Calculated properties

formula  space group  case  method  remark  result  experiment
NaLiO  Pnma  -  the RPA on the volume (on PBEsol's orbitals)  -  V$_{0}$ (RPA) 9.89 A^3/atom  -
Ca$_{3}$Ti$_{4}$F$_{22}$  No. 3  -  r²SCAN+U  -  volumetric mass density 2.54 g/cm3; ΔE vs. competing phases 9 meV/atom  -
titanium diantimonide  No. 140  +1.5% equibiaxial strain in (001)  r²SCAN  -  V/N 22.1 A^3/atom  unstrained TiSb2 (I4/mcm): volume 21.42 Å³/atom (293 K, diffraction)
3R-WS2  R3m  sheet, 4 layers  SevenNet-0+D3(BJ) (machine-learned potential)  -  cleaving energy 0.53 J m-2  -
Heusler TiRu2Al  Fm-3m  on the lattice of WRu2Al  GGA-PBEsol  -  mean nearest-neighbour distance 2.628 angstrom; mean distance between the titanium site and the 8 closest atoms 2.628 angstrom  -
Mo$_{2}$Cu$_{3}$Ga$_{8}$  No. 220  -  r²SCAN  -  E$_{f}$ -0.20 eV/atom  -
ScZr$_{3}$N$_{4}$  No. 221  -  PBEsol with the coupling to phonons  -  Sommerfeld coefficient 8.16 mJ/(mol K²)  -
potassium niobate  No. 221  [001]–[110] shear strain: +1.5%  GGA-PBE  -  energy relative to the unstrained structure 0.866 meV/atom; shear stress σ$_{s}$ 1.407 GPa  -
TiNbCP  No. 123  -  r²SCAN+D3(BJ)  doubtful  stiffness matrix element C12 169.3 GPa  -
Sn4SSe2Te  Pm  -  rev-vdW-DF2  -  calculated bandgap energy 0.49 eV  -
Sr$_{2}$NiOsO$_{6}$  No. 87  -  r²SCAN  -  exothermicity of the CO$_{2}$ uptake reaction 1.45 eV per molecule; first-step gravimetric CO$_{2}$ capacity 11.9 %  -
ordered Mg$_{0.5}$Zn$_{0.5}$O  No. 115  +0.8% equibiaxial strain in (100)  PW91  -  V/N 12.4 A^3/atom  -
AcCuO₃  Pm-3m, no. 221  -  r²SCAN linear response, mean field  -  linear-response MFA antiferromagnetic transition temperature T_N 739 K  -
ordered Hf$_{0.5}$Ti$_{0.5}$MnAl  No. 44  -  r²SCAN  -  V/N 16.0 A^3/atom  -
delafossite copper gallium oxide  -  -  HSE03  -  calculated direct band gap 3.517 eV  CuGaO2 (Pna21): optical gap 1.47 eV (at an unstated temperature, by diffuse reflectance, on a powder)
La$_{2}$Ni$_{3}$  No. 164  -  GGA-PBE  -  total magnetic moment per atom 0.00 Bohr magnetons per atom  -
UTa$_{3}$  No. 225  -  r²SCAN  -  largest atom-resolved magnetic moment 1.24 Bohr magnetons; magnetic polarization J 0.00 T; absolute DOS spin polarization at E$_{F}$ 0.0 %; energy gain of the FM state over the most stable alternative spin configuration -21 meV per magnetic atom  -
BeSn$_{2}$OF$_{4}$  No. 2  -  r²SCAN+rVV10 with independent particles and HSE06's gap, at long wavelengths  -  Δn(ω→0) in the IPA 0.070; static refractive index in the independent-particle approximation 1.90  -
rocksalt strontium sulfide  -  pressurized to 4 GPa  HSE06@PBE  -  calculated bandgap energy 3.32 eV  SrS (Fm-3m) at ambient pressure: band gap 4.1 eV
3C-silicon carbide  -  [001]–[110] shear strain: +5.4%  r²SCAN  -  average electron effective mass 0.29 m0  unstrained SiC (zincblende, F-43m): electron mass 0.31 m_e
B2 HfIr  Pm-3m  -  r²SCAN  -  ΔE vs. competing phases 125 meV/atom  -
ordered W$_{0.5}$Mo$_{2.5}$Pt  No. 115  -  PET-OMat-S (machine-learned potential)  without LO-TO splitting  top zone-centre optical mode 252 cm⁻¹  -
double perovskite La$_{2}$NiTiO$_{6}$  -  -  r²SCAN+U  -  volumetric mass density 6.55 g/cm3; ΔE vs. competing phases -28 meV/atom  -
CsTi$_{2}$NTe$_{2}$  No. 123  -  r²SCAN+rVV10  -  largest atom-resolved magnetic moment 0.49 Bohr magnetons; magnetic polarization J 0.00 T; absolute DOS spin polarization at E$_{F}$ 0.0 %; energy gain of the FM state over the most stable alternative spin configuration -10.5 meV per magnetic atom  -